Computed values

Q: What does SevenNet-0 (machine-learned potential) give for tetragonal LaPdIrGe2 (I-4m2, #119)?
A: The lowest optical phonon at the zone centre (negative if imaginary) is 41.79 cm⁻¹.

Q: What does r²SCAN give for a gallium-site vacancy complexed with a magnesium-for-zinc substitution in monoclinic InGaZnO4 (P2/m, #10) (modeled as an ordered alloy) (remark: the host may rearrange around Mg_Zn–v_Ga(0))?
A: The transition level above valence band (0/-3) is 0.68 eV.

Q: What does r2SCAN+rVV10 give for Na3Pm3HfS8 (R-3m)?
A: The mean Bader charge (Na) is 0.86 e, the mean Bader charge (Pm) is 1.95 e, the mean Bader charge (Hf) is 2.28 e and the mean Bader charge (S) is -1.34 e.

Task: estimate the r²SCAN result for tetragonal HfTaIr6 (P4/mmm, #123).
Answer: absorption of a small sphere in water (400 to 700 nm) 7.0 μm²/μm³ and absorption of a small sphere in water (700 to 1350 nm) 5.0 μm²/μm³

Task: estimate the r2SCAN+rVV10 with HSE06 band edges result for an aluminum-for-tin substitution in tetragonal Cd2SnSiAs4 (I-4, #82) (under the most favorable growth conditions for the defect).
Answer: formation energy with Fermi level in mid gap 0.23 eV

Q: What does r2SCAN+rVV10 and r2SCAN give for rhombohedral HfNI (R-3m, #166)?
A: The strongest infrared line is 463 cm-1, the strongest infrared line's intensity is 2071 km/mol, the total infrared intensity is 2549 km/mol and the highest polar longitudinal frequency is 664 cm-1.

As measured, Na2Ga2GeS6 (Fdd2) has a band gap of 3.1 eV.
Q: What does G0W0@r2SCAN, plus r2SCAN's shift by spin-orbit coupling give for Na2Ga2GeS6 (Fdd2) (on the r2SCAN structure)?
A: The theoretical band gap is 4.54 eV.

Task: estimate the r2SCAN with spin–orbit coupling result for electrons in the conduction band of trigonal In2AlF9 (P321, #150).
Answer: Seebeck coefficient at 600 K (doping 1e+18 per cm³) -501 μV/K, Seebeck coefficient at 600 K (doping 1e+19 per cm³) -305 μV/K and Seebeck coefficient at 600 K (doping 1e+20 per cm³) -129 μV/K

Q: What does r²SCAN give for orthorhombic CaPdIn2(001) surface (Cmcm, #63) (In termination above CaPd)?
A: The tensile surface stress averaged over directions is 0.7 N/m.

Task: estimate the r2SCAN+rVV10 result for monoclinic In6I5Br (C2/m, #12).
Answer: nearest neighbours (In–Br) 3.21 Å and nearest neighbours (In–I) 3.30 Å

Task: estimate the r²SCAN result for monoclinic ordered Ba0.3Ca0.7 (C2/m, #12).
Answer: shear modulus 7.5 GPa, Young's modulus 19.0 GPa, Poisson ratio 0.27, density 2.34 g/cm³, hydrostatic bulk modulus 13.5 GPa and universal anisotropy index 4.4

Task: estimate the r²SCAN result for rhombohedral FePdSe4 (R-3, #148).
Answer: formation energy -0.22 eV per atom

Task: estimate the r²SCAN result for monoclinic La2Th6PaS10 (C2/m, #12).
Answer: bulk modulus 92 GPa

Q: What does PBEsol+DMFT give for V2Cu5Pd (C222) (remark: not the ground state)?
A: The largest lasting moment of a d shell in the paramagnet is 2.363 μB and the largest instantaneous moment of a d shell is 2.850 μB.

Q: What does r²SCAN give for hexagonal W5B2C3 (P-6m2, #187)?
A: The shear modulus is 207 GPa and the Young's modulus is 520 GPa.

Q: What does SevenNet-l3i5+D3(BJ) (machine-learned potential) give for tetragonal Cu4La3SbO4S2Se2 (I4mm, #107)?
A: The shear modulus (Hill average) is 38.42 GPa, the Young's modulus (Hill average) is 100.3 GPa, the highest zone-centre vibration of the computed cell is 538.2 cm⁻¹, the energy of mixing from Cu2Sb2O2SSe and Cu2La2O2SSe in the P4mm structure is -17.02 meV/atom, the Poisson's ratio (Hill average) is 0.306 and the longitudinal speed of sound in a polycrystal is 4.517 km/s.